monoclinic hafnium zirconium iridium arsenide HfZrIr2As2 [Pm, monoclinic] was studied in HSE06, where its calculated band gap equals 0.61 eV.
Ag7P [Fm-3m] was studied in MS2, where its calculated band gap equals 0.00 eV.
Within r2SCAN, monoclinic yttrium hafnium nitride Y2HfN3 [C2/m, monoclinic] is found to have a calculated band gap of 0.00 eV.
Within r2SCAN, orthorhombic strontium thorium oxide Sr2ThO4 [Pbam, orthorhombic] is found to have a calculated band gap of 3.95 eV.
trigonal Co-Pd-Ni compound Co4Pd3Ni3 [P3m1, trigonal] (+2% [11-20] uniaxial strain, lateral dimensions fixed) was studied in BEEF-vdW, where its calculated band gap equals 0.00 eV.
monoclinic NaLiGaSbS4 [P2/m, monoclinic] was studied in r2SCAN, where its calculated band gap equals 0.49 eV.
monoclinic Cd2Zn2Se3Te [C2, monoclinic] was studied in B1WC, where its calculated band gap equals 1.58 eV.
monoclinic thallium cobalt fluoride Tl2CoF4 [C2/m, monoclinic] was studied in HSE06, where its calculated band gap equals 3.92 eV.
cubic lanthanum magnesium nitride La6Mg23N [Fm-3m, cubic] was studied in r2SCAN, where its calculated band gap equals 0.00 eV.
Within HSE06, cotunnite-type PbBr2 [Pnma, orthorhombic] (geometry optimized at the r²SCAN+rVV10 level) is found to have a calculated band gap of 4.07 eV. When it is measured, the band gap is 4.1 eV (8 K, two-photon excitation spectroscopy).
Within r2SCAN, tetragonal copper magnesium zinc oxide CuMg14ZnO16 [P4/mmm, tetragonal] is found to have a calculated band gap of 0.54 eV.
triclinic CuAgAl2C2O2Cl8 [P1, triclinic] (-1.5% [010] uniaxial strain) was studied in rVV10, where its calculated band gap equals 3.41 eV.
a (10-11)-oriented rhombohedral palladium nickel germanide Pd2NiGe4 surface [R-3m, rhombohedral] (film thickness 9.9 Å) was studied in r2SCAN, where its calculated band gap equals 0.00 eV.
TlSrMoF6 [P-31c] was studied in HSE06, where its calculated band gap equals 3.99 eV.
Within DD-r2SCANH, rhombohedral cobalt iodide CoI3 [R-3, rhombohedral] (at p = 4.5 GPa) is found to have a calculated band gap of 1.06 eV.
orthorhombic Tl2Al2P2SbAs [Pmm2, orthorhombic] ((1+1) SL) was studied in HSEsol, where its calculated band gap equals 0.58 eV.
trigonal Hf3S2Se3Te [P3m1, trigonal] ((0001)-plane biaxial strain: -0.8%) was studied in r2SCAN, where its calculated band gap equals 0.00 eV.
Within HSE06, tetragonal La-Ag compound La2Ag [I4/mmm, tetragonal] is found to have a calculated band gap of 0.00 eV.
Pd7SnSb2Te2 [I4/mmm] was studied in HSE06, where its calculated band gap equals 0.00 eV.
Within HSE06, KZnH3 [Pnma] is found to have a calculated band gap of 4.71 eV.
ReTcO6 [Fm-3m] was studied in HSE06, where its calculated band gap equals 0.00 eV.
Within r2SCAN, hexagonal titanium molybdenum silicide TiMoSi [P-62m, hexagonal] is found to have a calculated band gap of 0.00 eV.
Within r2SCAN, orthorhombic Ba-Sr-Au compound Ba5Sr2Au [Cmc21, orthorhombic] is found to have a calculated band gap of 0.00 eV.
Within r2SCAN, tetragonal lithium copper gallium selenide LiCuGa2Se4 [I-4, tetragonal] is found to have a calculated band gap of 1.34 eV.
orthorhombic GaAl4P2As3 [Imm2, orthorhombic] was studied in r2SCAN50, where its calculated band gap equals 4.14 eV.
Within HSE06, cubic francium lithium thallium bromide Fr2LiTlBr6 [Fm-3m, cubic] is found to have a calculated band gap of 1.61 eV.
Within r2SCAN, tetragonal Ti-Cu-Au compound TiCu2Au3 [P4/mmm, tetragonal] is found to have a calculated band gap of 0.00 eV.
Within HSE06, rhombohedral cobalt aluminum oxide CoAlO3 [R-3, rhombohedral] is found to have a calculated band gap of 4.47 eV.
Within HSE06, RaOs2O6 [P-1] is found to have a calculated band gap of 1.47 eV.
tetragonal bismuth copper bromide BiCuBr4 [P4122, tetragonal] was studied in HSE06, where its calculated band gap equals 2.65 eV.
Within PBEsol, orthorhombic Rb3Br2Cl [Cmcm, orthorhombic] is found to have a calculated band gap of 4.29 eV.
Within r2SCAN, cubic La-Y-Ir-Pd compound LaYIrPd [F-43m, cubic] is found to have a calculated band gap of 0.00 eV.